Computed values

a learned potential, on a structure that the potential relaxed and DFT didn't run on SnMn₂N₃ in Cmc2₁ finished: volume by a learned potential, on a structure that it relaxed and DFT didn't = 13.40 Å³ per atom, formation energy by a learned potential, on a structure that it relaxed and DFT didn't = -0.092 eV per atom, energy above rivals by a learned potential, on a structure that it relaxed and DFT didn't = 151 meV per atom
r²SCAN run on In₃Ag₃Zr₂ in Pmmm finished: shear modulus = 31.7 GPa, Young's modulus = 85.9 GPa, Poisson ratio = 0.35, density = 8.65 g/cm³, hydrostatic bulk modulus = 96.8 GPa, universal anisotropy index = 3.6
r2SCAN+rVV10 run on Al₂SrSe₂S₂ in Cccm finished: energy above hull = 11 meV/atom, cohesive energy = 4.57 eV/atom, density = 3.46 g/cm³
r²SCAN run on LaAgGa3 in I4mm finished: plasma frequency = 4.29 eV, rms Fermi velocity = 6.87 ×10⁵ m/s, resistivity times mean free path = 20.1 ×10⁻¹⁶ Ω m², lowest plasma frequency = 3.57 eV, highest plasma frequency = 4.61 eV, resistivity times mean free path along best axis = 17.5 ×10⁻¹⁶ Ω m²
r²SCAN run on Sn₂Cu₂ScY in P3m1 finished: states at the Fermi level per eV per atom of its element (Y 4d) = 0.25, states at the Fermi level per eV per atom of its element (Sc 3d) = 0.29, states at the Fermi level per eV per atom of its element (Cu 3d) = 0.040, states at the Fermi level per eV per atom of its element (Sn 5s) = 0.003, states at the Fermi level per eV per atom of its element (Sn 5p) = 0.071
rVV10 run on rhombohedral lanthanum aluminum oxide in R-3c finished: isotropic shear modulus = 96.2 GPa, isotropic Young's modulus = 245 GPa, isotropic Poisson's ratio = 0.276, elastic constant C11 = 320 GPa, elastic constant C12 = 131 GPa, elastic constant C13 = 95.0 GPa; vs observed: C11 = 337 GPa (Brillouin scattering and ultrasound), C12 = 151 GPa (Brillouin scattering and ultrasound), C13 = 93 GPa (Brillouin scattering and ultrasound)
r²SCAN run on Au₅Pt₃La₄ in Pm finished: states at Fermi level with spin-orbit coupling = 0.44 per eV per atom
r²SCAN run on OsNiCa₂O₆ in P2₁/c, Os-189 Mossbauer data finished: isomer shift against a source of ¹⁸⁹Ir (Os) = -0.89 mm/s